First-principles data

AuGaF4 (Cmmm, no. 65)
functional: HSE06@PBE
computed band-gap energy: 1.4 eV

zinc-blende indium phosphide, -3% strain applied along the [001] axis
functional: rev-vdW-DF2
computed band-gap energy: 0.2 eV
experimental value: unstrained InP (sphalerite, F-43m): band gap 1.35 eV (at Γ)

omega-phase zirconium
functional: AM05
computed band-gap energy: 0.0 eV
experimental value: band gap 0 eV (ω, a metal, no gap)

cubic lead hafnate
functional: r²SCAN+SOC
computed band-gap energy: 2.6 eV
experimental value: PbHfO3 (perovskite, Pbam): band gap 3.4 eV (optical measurement)

KCoF4 (Cmc21, no. 36)
functional: hybrid DFT (HSE06)
computed band-gap energy: 4.2 eV

Cs2SnBr5Cl (I4mm, no. 107)
functional: DFT-PBEsol
computed band-gap energy: 1.3 eV

RbOH (Cmc21)
functional: hybrid DFT (HSE06)
computed band-gap energy: 5.4 eV

TlGaGe2Te2 (R3m, no. 160), ultrathin sheet, 1 layer thick
functional: hybrid DFT (HSE06)
computed band-gap energy: 0.4 eV

K3Sn3Sb2As (Cmc21)
functional: hybrid DFT (HSE06)
computed band-gap energy: 0.9 eV

antifluorite sodium selenide, (111) in-plane biaxial strain of +1%, no out-of-plane cell relaxation
functional: GW (G0W0@PBE)
computed band-gap energy: 3.5 eV

Li2O (Fm-3m)
functional: HSE06+D3(BJ)
computed band-gap energy: 6.7 eV
experimental value: optical gap 6.6 eV (optical absorption)

ordered Mg0.5Hg0.5S (P-4m2, no. 115), biaxial ε∥ = +1%, (001) plane
functional: hybrid DFT (HSE06)
computed band-gap energy: 2.1 eV

PbBi2O6 (P-31m, no. 162)
functional: hybrid DFT (HSE06)
computed band-gap energy: 1.3 eV
experimental value: optical gap 1.92 eV (PbSb2O6 type, diffuse reflectance)

MgSnO2 (Imma, no. 74), +1% strain applied along the [010] axis
functional: r²SCAN+rVV10
computed band-gap energy: 2.0 eV

BaAg2Te2 (I4/mmm, no. 139)
functional: hybrid DFT (HSE06)
computed band-gap energy: 1.5 eV

LiCoSe2 (P-3m1, no. 164)
functional: DFT (r2SCAN)
computed band-gap energy: 0.6 eV